r²SCAN run on Zr4GeN2 (space group #63), (001) surface, top layer half a layer of ZrGe, then Zr finished: γ_surf = 2.03 J/m^2
optB88-vdW run on NaMnF3 (space group Pnma) (remark: in its own antiferromagnetic order) finished: total magnetic moment per atom = 0.00 μB/atom
r²SCAN run on Sc2Pt5Ga (space group #55) finished: ε2^inter(3 eV) = 17, ε2^inter(5 eV) = 9.6
r2SCAN+rVV10 run on Zn5Te4S (space group #44) finished: formation energy = -0.59 eV per atom
r2SCAN+rVV10 run on Ba4InI3 (space group #13), (111) surface finished: γ_surf = 0.40 J/m^2
r²SCAN run on Y2MgPd3Al4 (space group #115) finished: average volume per atom = 19.1 Å³ per atom
r2SCAN shifted to the HSE06 gap run on Ag2NiVS4 (space group #111) finished: ordinary refractive index at 589 nm = 3.53, refractive index along the c axis at 589 nm = 2.50
r²SCAN run on Ca3Cu4Zn2 (space group #12) finished: bulk elastic modulus = 58 GPa
r²SCAN run on LaMg4Ag5 (space group #123) finished: wavelength at the reflectance minimum = 630 nm, reflectance at the dip = 71 %
r2SCAN+D3(BJ) run on HfSn2Te6 (space group #164), biaxial ε∥ = +2%, (0001) plane finished: lowest optical phonon frequency at Γ (imaginary shown as negative) = 14.73 cm^-1
r²SCAN run on Y2ScCu4Si4 (space group #71) finished: N(EF) = 0.19 per eV per atom
r²SCAN run on Y4ZrIn5 (space group #123) finished: intraband plasma frequency = 3.70 eV, RMS Fermi velocity = 4.61 ×10⁵ m/s, ρ·λ = 19.2 ×10⁻¹⁶ Ω m², minimum unscreened plasma frequency = 2.32 eV, largest intraband plasma frequency = 4.23 eV, ρλ along the most favorable axis = 14.6 ×10⁻¹⁶ Ω m²
optB86b-vdW run on MnWO4 (space group P2/c) finished: spin magnetic moment of Mn = 3.90 μ_B; vs experiment: ordered moment = 4.5 μB (wolframite, monoclinic P2/c, for Mn, 9 K, neutron diffraction)
r²SCAN run on Sr3UZr2N6 (space group C2/m) finished: highest lattice vibrational frequency = 559 cm^-1, phonon band center = 279 cm^-1, Debye temperature from the mean phonon frequency = 535 K, largest phonon band gap = 22 cm^-1, ZPE = 51.9 meV per atom, specific isochoric heat capacity cv at T = 298 K = 0.329 kJ/(kg K)
LDA run on ZrMoSe3Te (space group #156), external pressure of 1 GPa finished: near-Fermi-level density of states (DOS, window half-width ≈ 0.2 eV) = 0.599 states/eV per atom
HSE06 run on monoclinic ZrO2 (space group P21/c), Ta on Zr's site next to a vacancy of O finished: metastable (-2/-1) level relative to the valence band maximum = 5.17 eV, metastable (-3/-2) level relative to the valence band maximum = 5.17 eV
r²SCAN run on antiperovskite Sr3SbN finished: total magnetic moment per atom = 0.00 μB/atom
r2SCAN+rVV10 run on thallous triiodide (space group #165) finished: formation energy = -0.37 eV per atom
r²SCAN run on AgAlGeO4 (space group #82), biaxial ε∥ = -2.4%, (001) plane finished: average volume per atom = 14.1 Å³ per atom
r²SCAN run on Li2ZnS2 (space group P42/nmc) finished: average volume per atom = 17.1 Å³ per atom
r²SCAN run on K3YSc2S6 (space group #12) finished: energy spacing of the two uppermost valence bands = 0.00 eV
r2SCAN shifted to the HSE06 gap run on LiNd5S8 (space group I-4) finished: zero-frequency electronic refractive index = 2.64, high-frequency dielectric constant = 6.98, refractive index at a wavelength of 589 nm = 2.83, zero-frequency electronic birefringence Δn(0) = 0.029, birefringence at a wavelength of 589 nm = 0.030, photon energy at which the direct absorption coefficient reaches 1 μm⁻¹ = 2.98 eV
SevenNet-l3i5 (machine-learned potential) run on Sc3RuCoGa4 (space group #174), biaxial ε∥ = -1.6%, (0001) plane finished: energy difference ΔE with respect to the unstrained lattice = 4.059 meV per atom, direction-averaged in-plane stress σip (positive for tension) = -2.371 GPa
r²SCAN run on BaCaFeN2 (space group C2/m), at 300 K finished: κL along a in a single 100 nm grain = 4.3 W/m·K, b-axis κph within one 100 nm crystallite = 3.4 W/m·K, c-axis lattice thermal conductivity of a single 100 nm grain = 3.2 W/m·K
OFR2 run on Pt4NiCu5 (space group #123) finished: near-Fermi-level density of states (DOS, window half-width ≈ 0.2 eV) = 0.983 states/eV per atom, spin polarisation near the Fermi level = -21.83 %, max. atomic spin moment ms = 0.329 μ_B
mBEEF run on KAuTe (space group #216) finished: formation energy = -0.45 eV per atom
DD-RSH-CAM run on elpasolite Cs2LiLaCl6 (space group Fm-3m) finished: theoretical minimum direct energy gap = 8.232 eV
a Pourbaix diagram (r2SCAN, with tabulated energies of ions and oxides) run on CaNd3Sc4Te8 (space group #166), pH: 7 finished: ΔG_pbx (pH 7, 1.23 V) = 5.15 eV per atom, proportion of atoms other than O and H forming aqueous or gaseous species at 1.23 V and pH 7 = 34 %, V(O-containing solid products)/V(parent) at pH 7, E = 1.23 V = 0.9
r²SCAN run on BaZnAl (space group #187) finished: Ba 5d PDOS at EF (states/eV/Ba atom) = 0.66, Zn 3d PDOS at EF (states/eV/Zn atom) = 0.014, Al 3p PDOS at EF (states/eV/Al atom) = 1.11
r²SCAN run on Ca2Pd4Ge3 (space group #64) finished: mean atoms-in-molecules (AIM) charge on Ca = 1.39 e, mean atoms-in-molecules (AIM) charge on Pd = -0.65 e, mean atoms-in-molecules (AIM) charge on Ge = -0.06 e
r2SCAN+rVV10 run on Ca2CdAs2 (space group #36), 600 K finished: cubic anharmonic force as a percentage of the harmonic force at classical thermal displacements = 26, four-phonon percentage of the total scattering rate of heat-carrying phonons = 10, coherence contribution to lattice thermal conductivity in percent = 19
r2SCAN + spin-orbit coupling run on CuBSe2 (space group #12) (remark: The undoped crystal's own electrons and holes change the coefficient by 10 μV/K or more up to 10²¹ per cm³ at 300 K, up to 10²¹ at 600 K and up to 10²¹ at 900 K, and the second set's often at heavier doping and lower temperature too. Those values hang on the overlap, and on giving electrons and holes the same relaxation time. r2SCAN can close a real gap) finished: undoped thermopower at 300 K with ∇T along the direction of best electrical conduction = 15 uV/K, undoped thermopower at 600 K with ∇T along the direction of best electrical conduction = 20 uV/K, undoped thermopower at 900 K with ∇T along the direction of best electrical conduction = 19 uV/K, intrinsic Seebeck coefficient along the second most conductive axis at 300 K = -6 uV/K, intrinsic Seebeck coefficient along the second most conductive axis at 600 K = -14 uV/K, intrinsic Seebeck coefficient along the second most conductive axis at 900 K = -20 uV/K